When C6H4N8O3 (C2/c) is measured, the volume is 11.09 Å³/atom (293 K, diffraction). r²SCAN+rVV10 gives C6H4N8O3 (space group C2/c) an average volume per atom of 10 A^3/atom.